Experimental results

RbSm(MoO4)2 (beta, orthorhombic, Pbcn, 48 atoms per cell, Pbcn setting, powder XRD) | experimental | unit-cell volume 778 Å³
Nb3Au (W3O type (cP8), Pm-3n, Z = 2, polycrystal, X-ray diffraction) | experimental | unit-cell volume 142 Å³